[r2SCAN+U] K2FeO3 (Cmcm, #63): calculated minimum vertical gap between the valence and conduction bands = 0.59 eV
[HSE06 hybrid DFT] cesium tetrabromocuprate(II) (Pnma, #62): calculated minimum vertical gap between the valence and conduction bands = 1.92 eV
[HSE06 hybrid DFT] CsPaIrO6 (Imma, #74): calculated minimum vertical gap between the valence and conduction bands = 1.62 eV
[HSE06 hybrid DFT] Ba3Fe2O6 (I4/mmm): calculated minimum vertical gap between the valence and conduction bands = 3.17 eV
[HSE06 hybrid DFT] GdLuS3 (Cmcm, #63): calculated minimum vertical gap between the valence and conduction bands = 1.86 eV
[HSE06 hybrid DFT] Np2O(PO4)2 (Cmce, #64): calculated minimum vertical gap between the valence and conduction bands = 3.43 eV
[HSE06 hybrid DFT] NdZnAsO (P4/nmm, #129) (remark: 4f levels left out): calculated minimum vertical gap between the valence and conduction bands = 1.61 eV; vs measured: optical gap 1.9 eV (roughly, at an unstated temperature, by optical measurement)
[HSE06 hybrid DFT] ordered Cd0.5Zn0.5SiAs2 (I-4, #82): calculated minimum vertical gap between the valence and conduction bands = 1.66 eV, ρ = 4.86 g/cm^3, E_hull (compound itself excluded from the hull) = 10 meV/atom
[HSE06 hybrid DFT] C20H18I2N2O6Pd (P-1, #2): calculated minimum vertical gap between the valence and conduction bands = 3.19 eV, calculated Eg^SOC = 2.75 eV, calculated smallest direct gap including spin–orbit coupling (SOC) = 3.02 eV
[HSE06 hybrid DFT] BiFeO4 (I4_1md, #109): calculated minimum vertical gap between the valence and conduction bands = 1.19 eV
[HSE06 hybrid DFT] Na2Al2SiS6 (Cc, #9): calculated minimum vertical gap between the valence and conduction bands = 4.34 eV, calculated Eg^SOC = 4.32 eV
[HSE06 hybrid DFT] ordered Mg0.5Hg0.5SnAs2 (I-4, #82): calculated minimum vertical gap between the valence and conduction bands = 0.46 eV